1. indium monotelluride, two-dimensional (2D) nanosheet, 180°-twisted bilayer, Te-on-Te stacking: r2SCAN+D3(BJ) calculated lowest direct bandgap 1.661 eV
2. norbergite-type Al3BO6: r2SCAN+rVV10 shear modulus 152 GPa, Young's modulus 375 GPa
3. Ba2HfTe4 in C2/m, monoclinic: r2SCAN+rVV10 density ρ 6.08 g/cc, atomization energy per atom 4.52 eV per atom, DOS at the Fermi level 0.067 per eV per atom
4. rock-salt LaP in Fm-3m: DFT (PBEsol) (remark: doubtful) density of states within about 0.2 eV of the Fermi energy 0.102 states/eV per atom
5. Ga3InPAs3 on InAs at −1% strain, anion first: DFT (PBEsol) absolute value of the barrier strain 5.50 %
6. CdFeF4 in I41md: r2SCAN+U density ρ 4.93 g/cc
7. FePd2Cu2Be5 in P4/mmm, tetragonal: DFT (r2SCAN) density ρ 7.12 g/cc, formation energy ΔEcp relative to the most competing phases 68 meV/atom, atomization energy per atom 4.22 eV per atom, DOS at the Fermi level 0.32 per eV per atom
8. AlGaSb2 in C222: DFT (PBEsol) density ρ 6.196 g/cc, average nearest-neighbor distance 2.805 Å, a 3.126 Å, lattice constant b 22.89 Å, cell length c 7.645 Å, average distance between Al and its 6 nearest neighbours 2.911 Å
9. CaRh in Pm-3m, cubic: DFT (r2SCAN) atomic volume 19.5 Å^3/atom
10. Cd4Te3Se in P-43m: DFT (PBE) atomic volume 34.7 Å^3/atom
11. Ba2Co2O5 in Pmma: r2SCAN+U density ρ 5.35 g/cc
12. clausthalite (lead selenide): r2SCAN+rVV10 atomic volume 28.9 Å^3/atom [experimental value: volume 28.71 Å³/atom (diffraction)]
13. HfWN2 in P-6m2, hexagonal: DFT (r2SCAN) (remark: without LO-TO splitting) highest optical phonon frequency at Γ 607 1/cm
14. GaAlAs2 in P3m1, +2.4% uniaxial strain along [0001]: DFT (PBEsol) frequency of the lowest Γ-point optical mode (negative values denote imaginary frequencies) 63.54 1/cm, direction-averaged lattice contribution to the thermal conductivity at 300 K 30.95 W/(m K), in-plane (⊥ c) lattice thermal conductivity at 300 K 33.50 W/(m K), phonon thermal conductivity along the c-axis at 300 K 25.85 W/(m K), average κL at 300 K (isotopically pure) 31.38 W/(m K) [experimental value: unstrained Al0.5Ga0.5As (alloy, F-43m): thermal conductivity 11 W/(m K) (alloy)]
15. TiTaCu2 in Pmmm, orthorhombic: DFT (PBEsol) density of states within about 0.2 eV of the Fermi energy 0.939 states/eV per atom, Fermi-surface average of vF 4.011 10⁵ m/s, shear modulus (VRH average) 55.73 GPa, Hill-averaged Young's modulus 150.5 GPa, intraband plasma frequency ωp (isotropic average) 6.174 eV, direction-averaged resistivity scaling figure of merit (ρ0λ) 6.541 10⁻¹⁶ Ω m²
16. V2IrB2 in Immm, orthorhombic: DFT (r2SCAN) density ρ 10.10 g/cc, formation energy ΔEcp relative to the most competing phases 152 meV/atom, atomization energy per atom 6.42 eV per atom, DOS at the Fermi level 0.69 per eV per atom
17. NaCl-type lutetium bismuthide: DFT (r2SCAN) shear modulus 40 GPa, Young's modulus 99 GPa
18. GaAl3Sb4 in P-4m2, tetragonal: PET-OMAD-S (machine-learned potential) atomic volume 29.0 Å^3/atom
19. Mn12Ge4N3 in P4/m, tetragonal: DFT (r2SCAN) density ρ 6.68 g/cc, formation energy ΔEcp relative to the most competing phases 10 meV/atom, atomization energy per atom 3.95 eV per atom, DOS at the Fermi level 0.41 per eV per atom
20. TiAg in P4/nmm, tetragonal: DFT (PBEsol) density of states within about 0.2 eV of the Fermi energy 0.560 states/eV per atom, Fermi-surface average of vF 4.139 10⁵ m/s, intraband plasma frequency ωp (isotropic average) 4.026 eV, ħω_p,ab 4.337 eV, Drude plasma frequency for light polarized along c 3.318 eV, direction-averaged resistivity scaling figure of merit (ρ0λ) 13.07 10⁻¹⁶ Ω m²
21. scandium monoboride in R-3m, rhombohedral: DFT-LDA magnetic moment 0.00 μ_B/atom
22. CuBeP in P4/nmm, tetragonal, spin polarisation off: DFT (r2SCAN) bulk modulus B0 122 GPa
23. CuTeSeCl in P21/c, monoclinic: r2SCAN+D4 density ρ 4.95 g/cc, formation energy ΔEcp relative to the most competing phases 12 meV/atom
24. 6H-strontium manganite, transition: Néel: r2SCAN+U fit to orders mean-field Néel temperature T_N from energy mapping 231 K, Curie–Weiss temperature ΘCW from exchange parameters fitted to magnetic orderings -310 K, spin-wave bandwidth (total-energy mapping method) 54 meV, magnon velocity from energy mapping 7.9 km/s